{"compound": "CuBi2RbTe2Se2", "space_group": "Cmcm, orthorhombic", "method": "r²SCAN+rVV10", "bulk modulus [GPa]": 38}
{"compound": "Al5Cu3Y4", "space_group": "C2/m, monoclinic", "method": "r²SCAN", "bulk modulus [GPa]": 87}
{"compound": "LiH", "space_group": "R3m, rhombohedral", "method": "PBE", "bulk modulus [GPa]": 27, "experiment": "LiH (Fm-3m): bulk modulus 31.67 GPa (single crystal, 298 K, natural Li isotopes, adiabatic)"}
{"compound": "CrHg3O6", "space_group": "P-1, triclinic", "method": "r²SCAN+rVV10", "bulk modulus [GPa]": 54}
{"compound": "Nb2CO", "space_group": "P-6m2, hexagonal", "method": "PBE", "bulk modulus [GPa]": 267}
{"compound": "CaF2-type CoSi2", "method": "PBE", "bulk modulus [GPa]": 181, "experiment": "CoSi2 (Fm-3m): bulk modulus 158 GPa (298 K, 660 A film on Si(100), from fitted C11 and C12, Brillouin scattering)"}
{"compound": "Nb2TaZrN4", "space_group": "P4mm, tetragonal", "method": "PET-OMat-S (machine-learned potential)", "bulk modulus [GPa]": 281}
{"compound": "Sc2CdAl", "space_group": "Fm-3m", "method": "r²SCAN", "bulk modulus [GPa]": 79}
{"compound": "MgGeN2", "space_group": "R3m, rhombohedral", "system": "(0001) biaxial strain, ε = +1.2%", "method": "PBEsol", "bulk modulus [GPa]": 127}
{"compound": "rutile-type OsO2", "method": "PBEsol", "bulk modulus [GPa]": 314}
{"compound": "Ni3Hf3Sb4", "space_group": "Amm2, orthorhombic", "method": "r²SCAN+rVV10", "bulk modulus [GPa]": 102}
{"compound": "CdLuGe", "space_group": "P6_3mc, hexagonal", "method": "PBEsol", "bulk modulus [GPa]": 77}
{"compound": "AuKSb", "space_group": "P6_3/mmc, hexagonal", "method": "r²SCAN+rVV10", "bulk modulus [GPa]": 35}
{"compound": "AgTlSe", "space_group": "P-62m, hexagonal", "method": "r²SCAN+rVV10", "bulk modulus [GPa]": 53}
{"compound": "Pd5TlSb", "space_group": "P4/mmm", "method": "r²SCAN", "bulk modulus [GPa]": 142}
{"compound": "GaAl2As3", "space_group": "Cmc2_1, orthorhombic", "method": "r²SCAN+rVV10", "bulk modulus [GPa]": 77}
{"compound": "AlY3S6", "space_group": "R3, rhombohedral", "method": "r²SCAN", "bulk modulus [GPa]": 79}
{"compound": "Pt5P2", "space_group": "C2/c", "method": "PBE", "bulk modulus [GPa]": 114}
{"compound": "Al2RuNi", "space_group": "P4/mmm, tetragonal", "method": "PBE", "bulk modulus [GPa]": 177}
{"compound": "Ti", "space_group": "P6/mmm, hexagonal", "method": "PET-OMat-S (machine-learned potential)", "bulk modulus [GPa]": 106, "experiment": "bulk modulus 107 GPa (equation of state from high pressure-temperature diffraction)"}
{"compound": "D022 Ga3Ta", "method": "PBEsol", "bulk modulus [GPa]": 142}
{"compound": "SnNi2Ti2", "space_group": "P4_2/mnm, tetragonal", "method": "r²SCAN", "bulk modulus [GPa]": 158}
{"compound": "B1 ZnO", "method": "LDA", "bulk modulus [GPa]": 209, "experiment": "bulk modulus 194 GPa (powder, 300 K, high-pressure X-ray diffraction)"}
{"compound": "Tl4CsI5", "space_group": "Cmcm, orthorhombic", "method": "r²SCAN+rVV10", "bulk modulus [GPa]": 18}
{"compound": "Al2NP", "space_group": "P3m1, trigonal", "method": "PBE", "bulk modulus [GPa]": 111}
{"compound": "HgMgS2", "space_group": "P-4m2, tetragonal", "system": "-1% [001] uniaxial strain", "method": "PBEsol", "bulk modulus [GPa]": 58}
{"compound": "InF3", "space_group": "R-3c, rhombohedral", "method": "PET-OMAD-S (machine-learned potential)", "bulk modulus [GPa]": 18}
{"compound": "HgZnTe2", "space_group": "P-4m2, tetragonal", "method": "PBEsol", "bulk modulus [GPa]": 46}
{"compound": "GaIn3Sb4", "space_group": "P-43m, cubic", "method": "PBEsol", "bulk modulus [GPa]": 45}
{"compound": "zinc-blende GaP", "space_group": "F-43m", "method": "r²SCAN", "bulk modulus [GPa]": 88, "experiment": "bulk modulus 88.7 GPa"}
{"compound": "ZnNaF3", "space_group": "Pm-3m, cubic", "method": "PET-OMAD-S (machine-learned potential)", "bulk modulus [GPa]": 82, "experiment": "ZnNaF3 (Pnma): bulk modulus 64.98 GPa (powder, synchrotron X-ray diffraction in a diamond anvil cell)"}
{"compound": "HgZnSeTe", "space_group": "R3m, rhombohedral", "method": "PET-OMAD-S (machine-learned potential)", "bulk modulus [GPa]": 47}